Calculated properties

Within DFT-r2SCAN, Ca5Au4Ge (P4/mmm) is found to have an E_hull of 58 meV/atom, a cohesion energy of 3.57 eV atom⁻¹, a density of states at the Fermi level of 0.56 per eV per atom, a band-structure Sommerfeld coefficient γ_band of 13.2 mJ/(mol K²), a density of 7.49 g/cc and a formation enthalpy with spin-orbit coupling of -0.776 eV atom⁻¹. Within PBEsol+DMFT, a (0001) slab of manganese (Mn) (P63/mmc) (9.9 Å thick film) is found to have a Sommerfeld constant of 4.036 mJ/(mol K²). Within r²SCAN+U, CrTiSbO6 (P42nm) is found to have a S_vib at 50 K of 3.6 J/(mol K), a S_vib at 100 K of 22.5 J/(mol K), a S_vib at 200 K of 79.2 J/(mol K), a S_vib at 298 K of 135.0 J/(mol K), a S_vib at 600 K of 265.5 J/(mol K) and a S_vib at 1000 K of 373.5 J/(mol K). gallium (Ga) (Cmcm) was studied in DFT-r2SCAN, where its S_vib at 50 K equals 9.6 J/(mol K), its S_vib at 100 K equals 21.5 J/(mol K), its S_vib at 200 K equals 37.0 J/(mol K), its S_vib at 298 K equals 46.6 J/(mol K), its S_vib at 600 K equals 63.8 J/(mol K) and its S_vib at 1000 K equals 76.5 J/(mol K). In experiments on Ga (α, orthorhombic, Cmce), the standard entropy is 40.88 J/(mol K) (298 K). Mg4Rh2PdAu (R-3m) was studied in DFT-r2SCAN, where its E_hull equals 8 meV/atom, its cohesion energy equals 3.77 eV atom⁻¹, its density of states at the Fermi level equals 0.18 per eV per atom, its band-structure Sommerfeld coefficient γ_band equals 3.36 mJ/(mol K²), its density equals 8.18 g/cc and its formation enthalpy with spin-orbit coupling equals -0.613 eV atom⁻¹. perovskite GdVO3 was studied in r²SCAN+U, where its S_vib at 50 K equals 6.0 J/(mol K), its S_vib at 100 K equals 23.0 J/(mol K), its S_vib at 200 K equals 62.0 J/(mol K), its S_vib at 298 K equals 97.0 J/(mol K), its S_vib at 600 K equals 173.0 J/(mol K) and its S_vib at 1000 K equals 234.0 J/(mol K). When it is measured, the standard entropy is 108.2 J/(mol K) (298 K). AlB2-type MgB2 (P6/mmm) was studied in DFT-PBEsol, where its isotropically averaged linear thermal expansion coefficient (TEC) at room temperature equals 8.077 ×10⁻⁶ K⁻¹, its Grüneisen parameter at room temperature equals 1.246, its C_p at room temperature equals 49.26 J/(mol K) and its third-law entropy at 298.15 K equals 33.93 J/(mol K). Experimentally, it has a linear thermal expansion coefficient of 8.1 10⁻⁶/K, a heat capacity of 11.59 cal/(mol K) (293 K) and a standard entropy of 8.6 cal/(mol K) (298 K). Within DFT-r2SCAN, V2IrAl (F-43m) is found to have an E_hull of 22 meV/atom, a cohesion energy of 5.65 eV atom⁻¹, a density of states at the Fermi level of 0.54 per eV per atom, a band-structure Sommerfeld coefficient γ_band of 5.12 mJ/(mol K²), a density of 9.66 g/cc and a formation enthalpy with spin-orbit coupling of -0.636 eV atom⁻¹. Within PBEsol+DMFT, 2H-niobium disulfide (NbS2) is found to have a Sommerfeld constant of 7.701 mJ/(mol K²). Measurements on it find a Sommerfeld coefficient of 18 mJ/(mol K²) (2H, approximate value). Bi2O3 (P3) was studied in a learned potential, harmonic, on a structure that the potential relaxed and DFT didn't, where its first phononic band gap edge ratio from a machine-learned interatomic potential (upper/lower, 1 when there is no gap) equals 1, its MLIP zero-point energy E_ZPE equals 47.4 meV/atom and its S_vib (298 K, MLIP) equals 145.5 J/(mol K). In the lab, Bi2O3 (P21/c) shows a standard entropy of 152 J/(mol K) (298.15 K, evaluated compilation). Within r²SCAN+U, Mg2NiO3 (C2/m) is found to have a S_vib at 50 K of 1.2 J/(mol K), a S_vib at 100 K of 11.4 J/(mol K), a S_vib at 200 K of 50.4 J/(mol K), a S_vib at 298 K of 90.6 J/(mol K), a S_vib at 600 K of 180.0 J/(mol K) and a S_vib at 1000 K of 253.2 J/(mol K). Within PBEsol+DMFT, HfZr3Co4Pd4In4 (P-43m) is found to have a Sommerfeld constant of 109.10 mJ/(mol K²). amorphous zirconium titanium bismuth oxide (Zr0.5Ti0.3Bi0.2O1.9) was studied in r²SCAN+rVV10 (remark: a learned potential made the glass), where its vibrational entropy at 300 K equals 2.41 k_B per atom and its zero-point vibrational energy equals 66.7 meV/atom. YAu2In3 (Pmc21) was studied in DFT-r2SCAN, where its E_hull equals 57 meV/atom, its cohesion energy equals 3.56 eV atom⁻¹, its density of states at the Fermi level equals 0.36 per eV per atom, its band-structure Sommerfeld coefficient γ_band equals 5.16 mJ/(mol K²), its density equals 10.14 g/cc and its formation enthalpy with spin-orbit coupling equals -0.551 eV atom⁻¹. Within PET-OMat, harmonic, at constant volume, on a structure that the potential relaxed and DFT didn't, PmScSiO5 (P-1) is found to have a harmonic phonon heat capacity at 298 K calculated with a machine-learned potential of 145.6 J/(mol K). Be2AsN3 (Cmc21) was studied in DFT-r2SCAN, where its lowest ω_opt(Γ) (< 0 if imaginary) equals 220.2 cm-1, its isotropically averaged linear thermal expansion coefficient (TEC) at room temperature equals 4.227 ×10⁻⁶ K⁻¹, its Grüneisen parameter at room temperature equals 0.964, its C_p at room temperature equals 83.34 J/(mol K) and its third-law entropy at 298.15 K equals 51.738 J/(mol K). chalcopyrite-type CuPN2 (element: Cu) was studied in r²SCAN, harmonic, where its r2SCAN ratio of the top to the bottom of the first phonon gap (1 if gapless) equals 1.05, its r2SCAN ZPE equals 91.8 meV/atom, its S_vib(298 K, r2SCAN) equals 64.0 J/(mol K), its copper phonon band centre ω_av (r2SCAN) equals 129 cm-1, its r²SCAN average force constant of copper equals 73 N/m and its r2SCAN rms vibrational amplitude of Cu per Cartesian direction at 0 K equals 0.047 Å. Within r²SCAN with the coupling to phonons, rock salt yttrium monosulfide (spin-orbit: if heavy) is found to have a Sommerfeld coefficient γ (r2SCAN, SOC-corrected where applicable) of 3.63 mJ/(mol K²). Experiment gives YS (Fm-3m) a Sommerfeld coefficient of 3 mJ/(mol K²) (single crystal, uncertainty 0.001, thermal relaxation calorimetry). Within r²SCAN+U, La4Ni3FeO12 (P-1) is found to have an E_hull of 2 meV/atom, a density of states at the Fermi level of 0.12 per eV per atom, a band-structure Sommerfeld coefficient γ_band of 5.6 mJ/(mol K²) and a density of 7.03 g/cc. BiSiF7 (P21) was studied in DFT-r2SCAN, where its heat capacity at 50 K and constant volume equals 39.6 J/(mol K), its heat capacity at 100 K and constant volume equals 83.7 J/(mol K), its heat capacity at 200 K and constant volume equals 144.0 J/(mol K), its heat capacity at 298 K and constant volume equals 176.4 J/(mol K), its heat capacity at 600 K and constant volume equals 209.7 J/(mol K) and its heat capacity at 1000 K and constant volume equals 218.7 J/(mol K). Within DFT-PBEsol, Ba2AuN (R3m) is found to have a lowest ω_opt(Γ) (< 0 if imaginary) of 54.67 cm-1, an isotropically averaged linear thermal expansion coefficient (TEC) at room temperature of 13.03 ×10⁻⁶ K⁻¹, an α_⊥c(300 K) of -0.327 ×10⁻⁶ K⁻¹, a c-axis coefficient of thermal expansion (CTE) at room temperature of 39.74 ×10⁻⁶ K⁻¹, a Grüneisen parameter at room temperature of 1.095 and a C_p at room temperature of 97.16 J/(mol K). Within PBEsol+DMFT, Ti2MnPd3Cd2 (Fmmm) is found to have a Sommerfeld constant of 32.056 mJ/(mol K²). Within DFT-r2SCAN, Ti3Cu4Zn (P4/mmm) is found to have an E_hull of 65 meV/atom, a cohesion energy of 3.99 eV atom⁻¹, a density of states at the Fermi level of 0.75 per eV per atom, a band-structure Sommerfeld coefficient γ_band of 14.16 mJ/(mol K²) and a density of 6.97 g/cc. Hf3SnO8 (P-43m) was studied in DFT-r2SCAN, where its lowest ω_opt(Γ) (< 0 if imaginary) equals 113.3 cm-1, its isotropically averaged linear thermal expansion coefficient (TEC) at room temperature equals 7.131 ×10⁻⁶ K⁻¹, its Grüneisen parameter at room temperature equals 1.841, its C_p at room temperature equals 227.6 J/(mol K) and its third-law entropy at 298.15 K equals 230.9 J/(mol K). In experiments on Hf3SnO8 (alloy, Pbcn), the linear thermal expansion coefficient is 4 10⁻⁶/K (303 to 1073 K, approximate mean over 30 to 800 degC).